Experiment gives MgZnO2 (alloy, P63mc) a band gap of 4.5 eV (film). MgZnO2 in Pna21 was studied in G₀W₀@r2SCAN, where its bandgap calculated with G0W0 equals 4.78 eV.

Within G₀W₀@r2SCAN, In2TeS in P3m1 is found to have a bandgap calculated with G0W0 of 1.57 eV.

Within G₀W₀@r2SCAN, clinopyroxene NaScGe2O6 is found to have a bandgap calculated with G0W0 of 6.62 eV.

Within G₀W₀@r2SCAN, Ba3Er2O5Cl2 in I4/mmm (remark: 4f levels left out) is found to have a bandgap calculated with G0W0 of 5.89 eV.